| formula | space group | system | experiment | functional | remark | V/N [A^3/atom] |
|---|---|---|---|---|---|---|
| Al5As3Se3 | Pmm2, #25 | - | - | r2SCAN+rVV10 | - | 23.8 |
| Zn8Pb | I4/mmm, #139 | - | - | SOGGA | - | 15.9 |
| CClSb | I4mm, #107 | - | - | r2SCAN+D3(BJ) | - | 36.8 |
| cesium manganese bromide | P6_3/mmc, #194 | - | volume = 32.76 Å³/atom (diffraction) | WC | not the ground state | 31.3 |
| Li2CrV(PO4)2(OH)2 | P-1 | - | - | r2SCAN+U | - | 9.6 |
| MnRh4Ir | Cmmm | - | - | DFT-r2SCAN | - | 13.7 |
| Zr3W2 | I4/mmm | +1.6% uniaxial strain along [001] | - | r2SCAN+SOC | - | 19.9 |
| Ti2Rh | I4/mmm | - | - | DFT-r2SCAN | - | 15.2 |
| Ti3O4 | Pnma | - | - | r2SCAN+U | - | 9.5 |
| Sr2ZrRh4Sb3 | P-4m2, #115 | - | - | DFT-r2SCAN | - | 21.9 |
| NaLi2AgI4 | Aem2, #39 | - | - | PET-MAD-S 1.6+D3(BJ) (machine-learned potential) | - | 34.6 |
| In5GaAs3Bi3 | P3m1, #156 | - | - | PET-MAD-S 1.6 (machine-learned potential) | - | 32.2 |
| CaAu4Zn9 | I4/mcm | - | - | DFT-r2SCAN | - | 16.8 |
| LaYGaSi | Amm2, #38 | - | - | DFT-r2SCAN | - | 25.0 |
| Sc6Bi2SbSe3 | C2/m, #12 | - | - | PET-OMat-S (machine-learned potential) | - | 23.5 |
| Hf2TiSiC4 | P3m1, #156 | P3m1 ordering, 20% unlike pairs | - | DFT-r2SCAN | - | 13.8 |
| Nb4Mo3Ni2 | P-3m1, #164 | under uniaxial strain of -2.25% in the [1-100] direction | - | DFT-r2SCAN | - | 15.6 |
| CoGa2F9 | C2/m, #12 | - | - | r2SCAN+U | - | 13.5 |
| NbTaV | Imma | - | - | r2SCAN-L | - | 17.1 |
| Sb2B3N5 | I-4m2, #119 | - | - | revTPSS | - | 9.3 |
| RbSnF3 | P2_1/c, #14 | - | volume = 20.64 Å³/atom (296 K, diffraction) | DFT-r2SCAN | - | 20.5 |
| Fe6GaGe | P4/mmm | - | - | DFT-PBEsol | - | 11.6 |
| TiTa2SiC4 | P3m1, #156 | - | - | BEEF-vdW | - | 13.0 |
| HgCd3S4 | Pmn2_1, #31 | - | - | r2SCAN+rVV10 | - | 25.2 |